As measured, Cu3PS4 (Pmn21) has a volume of 17.52 Å³/atom (diffraction).
Q: What does r2SCAN give for Cu3PS4 (space group Pmn21)?
A: The atomic volume is 17.1 Å^3/atom.

Q: What does HSE06 give for rhombohedral Hf₂TaC₂ (hafnium tantalum carbide) (space group R3̄m)?
A: The atomic volume is 14.1 Å^3/atom.

Task: estimate the r2SCAN result for tetragonal Fe₂CrCSn (space group P4/mmm) (-2% (001) biaxial strain) (remark: doubtful).
Answer: atomic volume 12.0 Å^3/atom

Task: estimate the PBEsol result for tetragonal Tl₂PtBr₅F (space group I4mm).
Answer: atomic volume 27.8 Å^3/atom

Q: What does r2SCAN+U give for Ag4Cu3F10 (space group Immm)?
A: The atomic volume is 13.0 Å^3/atom.

Task: estimate the PET-OMat-S (machine-learned potential) result for monoclinic KCaSbBr₂Cl₄ (space group C2).
Answer: atomic volume 35.1 Å^3/atom

Task: estimate the optB88-vdW result for tetragonal BaTiN₂ (barium titanium nitride) (space group P4/nmm).
Answer: atomic volume 16.2 Å^3/atom

Task: estimate the r2SCAN+U result for triclinic Ca₂Ti₅O₉ (calcium titanium oxide) (space group P1̄).
Answer: atomic volume 11.0 Å^3/atom

Task: estimate the r2SCAN result for monoclinic YSc₃Se₂ (yttrium scandium selenide) (space group C2/m).
Answer: atomic volume 22.7 Å^3/atom

Task: estimate the r2SCAN result for Co4GeSi3 (space group R3).
Answer: atomic volume 10.9 Å^3/atom

Task: estimate the r2SCAN+rVV10 result for Ca2SbS (space group R-3m).
Answer: atomic volume 26.7 Å^3/atom

Q: What does r2SCAN give for orthorhombic intermetallic V₆WRh (space group Cmmm)?
A: The atomic volume is 13.5 Å^3/atom.

In experiments on unstrained Y2SiO5 (C2/c), the volume is 13.83 Å³/atom (diffraction).
Task: estimate the PBEsol result for X2 phase Y₂SiO₅ (+1% (001) biaxial strain).
Answer: atomic volume 13.4 Å^3/atom

Q: What does r2SCAN give for orthorhombic BaHf₂CuAs₄ (barium hafnium copper arsenide) (space group Cmcm)?
A: The atomic volume is 22.8 Å^3/atom.

Q: What does SOGGA give for orthorhombic intermetallic ZrPtZn₂ (space group Cmcm)?
A: The atomic volume is 16.0 Å^3/atom.

Q: What does HSE06 give for rhombohedral CaGeIn₄Se₈ (space group R3m)?
A: The atomic volume is 27.8 Å^3/atom.

Q: What does r2SCAN+rVV10 give for Rb2MgBr3Cl (space group Immm)?
A: The atomic volume is 31.6 Å^3/atom.

Task: estimate the r2SCAN+SOC result for monoclinic intermetallic Cu₂In (space group C2/c).
Answer: atomic volume 14.8 Å^3/atom

Q: What does r2SCAN give for tetragonal intermetallic Sc₂TcNi (space group P4/mmm)?
A: The atomic volume is 16.3 Å^3/atom.

Task: estimate the r2SCAN result for Pt3Mn4 (space group R3) (at 20 GPa) (remark: not the ground state; doubtful).
Answer: atomic volume 13.6 Å^3/atom

Q: What does PBEsol give for ZrGaAl2 (space group P4/mmm)?
A: The atomic volume is 16.7 Å^3/atom.

Task: estimate the PBEsol result for Ag4TeS7 (space group P1).
Answer: atomic volume 21.4 Å^3/atom

In experiments on C2H2N2S2 (Pbca) at ambient pressure, the volume is 14.53 Å³/atom (296 K, diffraction).
Q: What does CHGNet 0.3.0+D3(BJ) (machine-learned potential) give for orthorhombic C₂H₂N₂S₂ (space group Pbca) (at a pressure of 3 GPa)?
A: The atomic volume is 10.4 Å^3/atom.

Task: estimate the PET-OMAD-S+D3(BJ) (machine-learned potential) result for tetragonal AgIn₃Sb₂Te₂ (space group P4̄m2) (+1% (001) biaxial strain).
Answer: atomic volume 32.8 Å^3/atom